Computed values

crystal & symmetry & case & theory & remark & result \\
\hline
LiB13C2 & Imma & interstitial H & r2SCAN with HSE06 band edges & - & (+/-) level relative to the valence band maximum 1.33 eV; (+/-) level's depth below the conduction band minimum 2.06 eV \\
BeZnGe$_2$As$_4$ & No. 121 & Li$_\text{Be}$ & r2SCAN with HSE06 band edges & - & (0/-) level relative to the valence band maximum 0.02 eV; (0/-) level's depth below the conduction band minimum 0.44 eV \\
BaPdGe$_3$ & No. 107 & - & DFT-r2SCAN & - & λ at the reflectance dip 690 nm; reflectance at the dip minimum 49 % \\
C$_{16}$H$_{14}$CuN$_8$ & No. 14 & - & r2SCAN+rVV10 & - & ΔH$_f$ 0.01 eV atom⁻¹ \\
amorphous Ta$_{0.81}$Nb$_{0.19}$O$_x$ & - & - & r2SCAN+rVV10 & a learned potential made the glass & density 6.790 g/cc; elastic modulus 92.513 GPa; mean coordination of the cations 5.631; mean bond length ⟨d⟩ 1.958 angstrom; energy of formation ΔE$_f$ -2.988 eV atom⁻¹ \\
AuGaCr$_4$S$_8$ & No. 216 & - & DFT-HSE06 & - & calculated band gap 1.55 eV \\
sillenite Bi$_{12}$GeO$_{20}$ & - & O$_\text{i}$ & DFT-HSE06 & - & (2+/0) level relative to the valence band maximum 1.03 eV; (2+/0) level's depth below the conduction band minimum 2.59 eV; (0/-) level relative to the valence band maximum 1.44 eV; (0/-) level's depth below the conduction band minimum 2.19 eV; (-/2-) level relative to the valence band maximum 1.50 eV; (-/2-) level's depth below the conduction band minimum 2.12 eV \\
BaMn2(PO4)2 & R-3 & - & r2SCAN+U & - & in-plane electron effective mass m*$_{ab}$ 0.48 m_0; electron mass parallel to the c-axis 0.52 m_0 \\
CaTaO$_2$N & No. 26 & - & DFT-r2SCAN & - & energy above the ground-state hull 1 meV per atom; crystal binding energy relative to isolated atoms 6.77 eV atom⁻¹; density 7.23 g/cc; ΔE$_f$ with SOC -2.668 eV atom⁻¹ \\
Zr$_4$InN$_2$ & No. 63 & pH: 7 & a Pourbaix diagram (r2SCAN, with tabulated energies of ions and oxides) & - & ΔG$_{pbx}$ (pH 7, 1.23 V) 5.93 eV atom⁻¹; atomic fraction lost to dissolution or gas evolution at pH 7 and 1.23 V (excluding O and H) 29 %; volume ratio of oxygen-containing solid products to the parent phase at pH 7 and 1.23 V 1.8 \\
Ba$_2$(BO$_3$)I & No. 164 & - & DFT-HSE06 & - & calculated band gap 5.22 eV \\
RuRhSn$_4$ & No. 97 & - & DFT-PBEsol & - & highest Γ-point phonon frequency of the simulation cell 237.1 cm^-1 \\